Calculated properties

Ca2BN2Cl (R-3m)
functional: r2SCAN meta-GGA
formation energy: -1.75 eV/atom

LiNpBi (P4/nmm, #129)
functional: r2SCAN meta-GGA
largest atomic moment: 4.23 μB
magnetisation: 0.73 T
size of the spin polarisation at Fermi level: 75 %

α-As<sub>2</sub>Te<sub>3</sub> (C2/m, #12)
functional: r2SCAN+rVV10 with independent particles and r2SCAN+rVV10's gap, where absorption reaches 1 per μm
remark: by direct transitions alone, 0.13 eV above the indirect gap
photon energy at which absorption reaches 1 per μm: 0.66 eV

ordered GaAlSe<sub>1.5</sub>S<sub>1.5</sub> (Cm, #8)
functional: GGA-PBEsol
mean electron effective mass: 0.18 m_e

Cs<sub>2</sub>AgBiBr<sub>6</sub> (Fm-3m, #225)
functional: r2SCAN, of the electrons alone, at long wavelengths
birefringence: 0.000
refractive index: 2.146

chalcopyrite MgSnAs<sub>2</sub>(110) surface (I-42d, #122), 4.3 Å film
functional: MACE-MPA-0 (machine-learned potential)
surface energy: 0.47 J/m2

TlLuTe<sub>2</sub> (P6<sub>3</sub>/mmc, #194)
functional: r2SCAN+rVV10
net magnetic moment: 0.00 μB/atom

NaMgAs (P4/nmm, #129), +2.4% biaxial strain in the (001) plane
functional: PBE0@PBE
theoretical smallest direct gap: 2.189 eV

Nb<sub>4</sub>O<sub>5</sub>I<sub>10</sub> (C2, #5)
functional: an optimally tuned hybrid (PBE-based)
tuned share of exact exchange at short range: 40.8 %
spread of the Wannier function that it's tuned on: 2.40 Å²

LiScTe<sub>2</sub> (P-3m1, #164)
functional: r2SCAN meta-GGA
formation energy: -1.40 eV/atom

2H-MoTe<sub>2</sub>
functional: HSE06 hybrid DFT
theoretical band gap: 1.10 eV
experimental value: band gap = 0.88 eV (2H, 300 K, infrared measurement at ambient conditions)

ErRe<sub>2</sub>SiC (Cmcm, #63)
functional: r2SCAN meta-GGA
formation energy: -0.54 eV/atom

MoSi2-type OsAl<sub>2</sub>, +1% biaxial strain in the (110) plane
functional: DFT-LDA
volume: 13.7 Å³/atom

Li2CeP2 (P-3m1), temperature: 600
functional: a constant relaxation time in r2SCAN with spin-orbit coupling
Seebeck coefficient without doping at 600 K: 790 μV/K

TaO<sub>2</sub>I (Imm2, #44)
functional: r2SCAN+rVV10
density: 7.10 g/cm³
energy above competing phases: 48 meV/atom
cohesive energy: 6.20 eV/atom

CsTl2Cl3 (P-3m1)
functional: GGA-PBE
density: 5.37 g/cm³
energy above competing phases: 47 meV/atom
cohesive energy: 2.83 eV/atom

fluorite-type PtAl<sub>2</sub>, +2.4% biaxial strain in the (110) plane
functional: r2SCAN meta-GGA
density of states within about 0.2 eV of the Fermi level: 0.381 states/eV per atom
mean Fermi velocity: 10.13 10⁵ m/s
Drude plasma energy (mean over directions): 8.049 eV
resistivity times mean free path, ρλ (mean over directions): 8.300 10⁻¹⁶ Ω m²
energy relative to the unstrained cell: 9.623 meV/atom
mean in-plane stress, positive in tension: 3.275 GPa

La<sub>17</sub>Sc<sub>15</sub>O<sub>48</sub> (P-1, #2)
functional: r2SCAN meta-GGA
density: 5.82 g/cm³
energy above competing phases: 20 meV/atom
cohesive energy: 7.10 eV/atom

Cd<sub>2</sub>ZnSe<sub>3</sub> (I-4m2, #119)
functional: GGA-PBEsol
remark: without LO-TO splitting
highest zone-center phonon frequency: 205 cm-1

ScLuAl<sub>2</sub>O<sub>6</sub> (I-42m, #121)
functional: GGA-PBEsol
mean electron effective mass: 1.17 m_e

Ag<sub>5</sub>SbS<sub>4</sub> (Cmc2<sub>1</sub>, #36)
functional: r2SCAN+rVV10
density: 6.38 g/cm³
energy above competing phases: 6 meV/atom
cohesive energy: 3.27 eV/atom
experimental value: density = 6.25 g/cm³ (stephanite, orthorhombic)

Cs<sub>2</sub>HgP<sub>4</sub>O<sub>12</sub> (I-4, #82)
functional: HSE06 hybrid DFT
theoretical band gap: 4.80 eV

Li<sub>3</sub>DyCuAg<sub>3</sub> (P4mm, #99)
functional: r2SCAN meta-GGA
density: 6.96 g/cm³
energy above competing phases: 64 meV/atom
states at Fermi level: 0.36 per eV per atom

beta-Sn (I4<sub>1</sub>/amd, #141)
functional: PW91
density of states within about 0.2 eV of the Fermi level: 0.510 states/eV per atom
mean Fermi velocity: 12.27 10⁵ m/s
Drude plasma energy (mean over directions): 8.858 eV
Drude plasma energy (in the basal plane): 9.201 eV
Drude plasma energy (along c): 8.129 eV
resistivity times mean free path, ρλ (mean over directions): 8.456 10⁻¹⁶ Ω m²